| Formula | Symmetry | Case | lab value | Theory | Result |
|---|---|---|---|---|---|
| VCuTe2 | P21/m | - | - | PET-OMat-S (machine-learned potential) | Voigt–Reuss–Hill shear modulus 30.19 GPa; isotropic Young's modulus in the Voigt–Reuss–Hill (VRH) scheme 74.93 GPa; Poisson's ratio (Voigt–Reuss–Hill average) 0.241; longitudinal wave speed c_L in a polycrystal 3.647 km/s; polycrystalline transverse sound velocity 2.131 km/s; Θ_D (elastic) 247.1 K |
| Cu2GeS2Se | Imm2 | - | - | HISS | Voigt–Reuss–Hill shear modulus 34.64 GPa; isotropic Young's modulus in the Voigt–Reuss–Hill (VRH) scheme 89.69 GPa; Poisson's ratio (Voigt–Reuss–Hill average) 0.294; longitudinal wave speed c_L in a polycrystal 4.941 km/s; polycrystalline transverse sound velocity 2.667 km/s; Θ_D (elastic) 329.4 K |
| ordered Cd₀.₆Hg₀.₄Te | R3m | - | - | GGA-PBEsol | Voigt–Reuss–Hill shear modulus 13.97 GPa; isotropic Young's modulus in the Voigt–Reuss–Hill (VRH) scheme 37.68 GPa; C11 64.35 GPa; C12 32.47 GPa; C13 28.08 GPa; C33 67.80 GPa |
| Ta2MoCoIr2Si3 | Amm2 | - | - | MACE-MPA-0 (machine-learned potential) | Voigt–Reuss–Hill shear modulus 105.0 GPa; isotropic Young's modulus in the Voigt–Reuss–Hill (VRH) scheme 276.6 GPa; Poisson's ratio (Voigt–Reuss–Hill average) 0.317; longitudinal wave speed c_L in a polycrystal 5.496 km/s; polycrystalline transverse sound velocity 2.846 km/s; Θ_D (elastic) 393.3 K |
| CsK2P | Fm-3m | - | - | LDA | Voigt–Reuss–Hill shear modulus 11.07 GPa; isotropic Young's modulus in the Voigt–Reuss–Hill (VRH) scheme 28.27 GPa; C11 33.40 GPa; C12 14.95 GPa; C44 12.51 GPa |
| CO₂ | P4₂/mnm | - | CO2 (solid, Pa-3): Young's modulus 13.12 GPa (80 K) | r2SCAN+D3(BJ) | Voigt–Reuss–Hill shear modulus 4.69 GPa; isotropic Young's modulus in the Voigt–Reuss–Hill (VRH) scheme 12.02 GPa; C11 10.60 GPa; C12 7.76 GPa; C13 8.22 GPa |
| zinc-blende GaN | F4̄3m | under 6 GPa pressure | GaN (F-43m): Young's modulus 293 GPa (film, Berkovich nanoindentation), C12 149 GPa (film, 515 nm, 295 K, surface Brillouin scattering), C44 157.7 GPa (film, 515 nm, 295 K, surface Brillouin scattering); GaN (F-43m) at ambient pressure: C11 285 GPa (4.7 K, picosecond acoustics); GaN (P63mc) at ambient pressure: shear modulus 123 GPa (isotropic average of measured elastic constants) | GGA-PBEsol | Voigt–Reuss–Hill shear modulus 107.5 GPa; isotropic Young's modulus in the Voigt–Reuss–Hill (VRH) scheme 276.2 GPa; C11 294.6 GPa; C12 173.6 GPa; C44 158.0 GPa |
| Fr₂PdH₄ | I4/mmm | - | - | GGA-PBEsol | Voigt–Reuss–Hill shear modulus 4.77 GPa; isotropic Young's modulus in the Voigt–Reuss–Hill (VRH) scheme 12.70 GPa; C11 15.38 GPa; C12 10.17 GPa; C13 9.79 GPa |
| Ta8V3CrIr4 | Pm-3m | - | - | PET-OMat-S (machine-learned potential) | Voigt–Reuss–Hill shear modulus 89.26 GPa; isotropic Young's modulus in the Voigt–Reuss–Hill (VRH) scheme 238.3 GPa; C11 374.1 GPa; C12 173.7 GPa; C44 82.59 GPa; Poisson's ratio (Voigt–Reuss–Hill average) 0.335 |
| BaPdCuSi | R3m | - | - | PET-MAD-S 1.6 (machine-learned potential) | Voigt–Reuss–Hill shear modulus 23.95 GPa; isotropic Young's modulus in the Voigt–Reuss–Hill (VRH) scheme 63.68 GPa; C11 121.9 GPa; C12 52.64 GPa; C13 32.23 GPa; C33 92.32 GPa |
| Sc₄Hf₄BiAs₃ | I4mm | - | - | PET-OMAD-S (machine-learned potential) | Voigt–Reuss–Hill shear modulus 38.67 GPa; isotropic Young's modulus in the Voigt–Reuss–Hill (VRH) scheme 102.4 GPa; highest phonon frequency at q = 0 for the cell used in the calculation 246.1 cm⁻¹; energy of mixing ΔE_mix (reference states: ScHfBi and ScHfAs, both in space group P4/nmm) 31.13 meV/atom; Poisson's ratio (Voigt–Reuss–Hill average) 0.324; longitudinal wave speed c_L in a polycrystal 4.060 km/s |
| MgLiCuSnSe₄ | I4̄ | - | - | PET-OMAD-S (machine-learned potential) | Voigt–Reuss–Hill shear modulus 16.27 GPa; isotropic Young's modulus in the Voigt–Reuss–Hill (VRH) scheme 43.48 GPa; C11 57.36 GPa; C12 38.58 GPa; C13 37.07 GPa; C33 57.92 GPa |
| BaSrGe₄Sb₄ | P2/m | - | - | N12 | Voigt–Reuss–Hill shear modulus 25.46 GPa; isotropic Young's modulus in the Voigt–Reuss–Hill (VRH) scheme 62.62 GPa; highest phonon frequency at q = 0 for the cell used in the calculation 172.4 cm⁻¹; Poisson's ratio (Voigt–Reuss–Hill average) 0.230; longitudinal wave speed c_L in a polycrystal 3.508 km/s; polycrystalline transverse sound velocity 2.078 km/s |
| Mg3ZnSn2O8 | R-3m | - | - | GGA-PBEsol | Voigt–Reuss–Hill shear modulus 61.44 GPa; isotropic Young's modulus in the Voigt–Reuss–Hill (VRH) scheme 162.7 GPa; C11 256.9 GPa; C12 111.5 GPa; C13 94.13 GPa |
| CdZnHg2Se3Te | Cm | - | - | GGA-PBEsol | Voigt–Reuss–Hill shear modulus 15.65 GPa; isotropic Young's modulus in the Voigt–Reuss–Hill (VRH) scheme 42.47 GPa; highest phonon frequency at q = 0 for the cell used in the calculation 191.5 cm⁻¹; energy of mixing ΔE_mix (reference states: CdZn₃Se₃Te and CdHg₃Se₃Te, both in space group Cm) 9.106 meV/atom; Poisson's ratio (Voigt–Reuss–Hill average) 0.357; longitudinal wave speed c_L in a polycrystal 3.192 km/s |
| BaSbO₃ | P1̄ | - | - | SevenNet-l3i5 (machine-learned potential) | Voigt–Reuss–Hill shear modulus 38.15 GPa; isotropic Young's modulus in the Voigt–Reuss–Hill (VRH) scheme 103.2 GPa; highest phonon frequency at q = 0 for the cell used in the calculation 548.2 cm⁻¹; Poisson's ratio (Voigt–Reuss–Hill average) 0.353; longitudinal wave speed c_L in a polycrystal 5.095 km/s; polycrystalline transverse sound velocity 2.429 km/s |
| Y₂HfNiCu₂Al₃ | Amm2 | - | - | SevenNet-l3i5 (machine-learned potential) | Voigt–Reuss–Hill shear modulus 30.35 GPa; isotropic Young's modulus in the Voigt–Reuss–Hill (VRH) scheme 82.06 GPa; Poisson's ratio (Voigt–Reuss–Hill average) 0.352; longitudinal wave speed c_L in a polycrystal 4.535 km/s; polycrystalline transverse sound velocity 2.168 km/s; Θ_D (elastic) 278.0 K |
| Ba₂ZrTiSe₆ | Fm3̄m | - | - | BLYP | Voigt–Reuss–Hill shear modulus 21.28 GPa; isotropic Young's modulus in the Voigt–Reuss–Hill (VRH) scheme 56.34 GPa; C11 78.25 GPa; C12 40.85 GPa; C44 23.19 GPa; Poisson's ratio (Voigt–Reuss–Hill average) 0.324 |
| ZrTaV₂GeSi | P4mm | m/n superlattice, m = 1, n = 1 | - | SevenNet-0 (machine-learned potential) | Voigt–Reuss–Hill shear modulus 42.22 GPa; isotropic Young's modulus in the Voigt–Reuss–Hill (VRH) scheme 117.3 GPa; C11 183.5 GPa; C12 163.9 GPa; C13 157.8 GPa; C33 296.1 GPa |
| Pb₃MgSe₄ | I4/mmm | - | - | GFN1-xTB (tight binding) | Voigt–Reuss–Hill shear modulus 34.52 GPa; isotropic Young's modulus in the Voigt–Reuss–Hill (VRH) scheme 90.82 GPa; C11 220.8 GPa; C12 -9.05 GPa; C13 37.15 GPa; C33 166.6 GPa |
| parkerite-type Rh₃Bi₂Se₂ | - | - | - | PET-OMAD-S (machine-learned potential) | Voigt–Reuss–Hill shear modulus 26.62 GPa; isotropic Young's modulus in the Voigt–Reuss–Hill (VRH) scheme 70.94 GPa; Poisson's ratio (Voigt–Reuss–Hill average) 0.333 |
| YSc2InN4 | Pmmm | - | - | GGA-PBEsol | Voigt–Reuss–Hill shear modulus 117.9 GPa; isotropic Young's modulus in the Voigt–Reuss–Hill (VRH) scheme 293.4 GPa; Poisson's ratio (Voigt–Reuss–Hill average) 0.244; longitudinal wave speed c_L in a polycrystal 7.697 km/s; polycrystalline transverse sound velocity 4.476 km/s |
| Na₂SnF₆ | P3̄1m | - | - | SG4 | Voigt–Reuss–Hill shear modulus 21.69 GPa; isotropic Young's modulus in the Voigt–Reuss–Hill (VRH) scheme 55.00 GPa; C11 61.61 GPa; C12 22.65 GPa; C13 30.99 GPa |
| AuCuCoSn | P3m1 | - | - | PET-OMat-S (machine-learned potential) | Voigt–Reuss–Hill shear modulus 20.24 GPa; isotropic Young's modulus in the Voigt–Reuss–Hill (VRH) scheme 56.81 GPa; C11 118.2 GPa; C12 95.42 GPa; C13 76.25 GPa; C33 152.4 GPa |